Compound & Space group & System & Theory & Result & observed \\
\hline
Sn3P4 & P-43m & at p = 2 GPa & r2SCAN meta-GGA & cell parameter a 5.541 Å; calculated density 4.685 g cm⁻³; average nearest-neighbor distance ⟨d_NN⟩ 2.526 Å; avg. NN distance at the P site (3 neighbors) 2.526 Å & - \\
Ir2ZrCa & P4/mmm & under biaxial strain of -1.5% in the (001) plane & r2SCAN meta-GGA & cell parameter a 3.192 Å; c-axis length 7.256 Å; calculated density 11.59 g cm⁻³; average nearest-neighbor distance ⟨d_NN⟩ 2.830 Å; minimum first-shell distance around Ca 3.042 Å; distance from Ca to its farthest first-shell neighbor 3.628 Å & - \\
Ta2Se & P4/nmm & under biaxial strain of -1% in the (001) plane & r2SCAN+D3(BJ) & cell parameter a 3.331 Å; c-axis length 9.993 Å; calculated density 13.21 g cm⁻³; average nearest-neighbor distance ⟨d_NN⟩ 2.704 Å; minimum first-shell distance around Se 2.651 Å; distance from Se to its farthest first-shell neighbor 2.856 Å & unstrained Ta2Se (P4/nmm): a = 3.375, c = 9.832 Å \\
ZrNi6Al & P4/mmm & - & r2SCAN meta-GGA & cell parameter a 3.663 Å; c-axis length 7.072 Å; calculated density 8.230 g cm⁻³; average nearest-neighbor distance ⟨d_NN⟩ 2.499 Å; minimum first-shell distance around Ni 2.469 Å; distance from Ni to its farthest first-shell neighbor 2.625 Å & - \\
GaBa3O & Pm-3m & - & r2SCAN meta-GGA & cell parameter a 5.427 Å; calculated density 5.170 g cm⁻³; average nearest-neighbor distance ⟨d_NN⟩ 2.938 Å; average distance d_avg from Ba to the 2 nearest atoms 2.714 Å & - \\
Mg2CaSb2 & P-3m1 & - & DFT (PBEsol) & cell parameter a 4.643 Å; c-axis length 7.464 Å; calculated density 3.959 g cm⁻³; average nearest-neighbor distance ⟨d_NN⟩ 2.920 Å; minimum first-shell distance around Ca 3.230 Å; distance from Ca to its farthest first-shell neighbor 3.230 Å & a = 4.66, c = 7.58 Å (Al2CaSi2 type, X-ray diffraction), density 3.95 g/cm³ (Al2CaSi2 type, direct density measurement) \\
m-lithium zirconate & - & - & DFT (PBEsol) & cell parameter a 5.339 Å; b lattice parameter 9.015 Å; c-axis length 5.368 Å; ∠(a, c) 111.76 degrees & a = 5.422, b = 9.022, c = 5.419 Å (neutron powder diffraction, on the paper's own axes) \\
Cu2Sc3 & I4/mmm & at p = 4 GPa & r2SCAN meta-GGA & cell parameter a 3.230 Å; c-axis length 17.31 Å; calculated density 4.819 g cm⁻³; average nearest-neighbor distance ⟨d_NN⟩ 2.741 Å; d_avg (Sc site to first-shell neighbours) 3.115 Å & - \\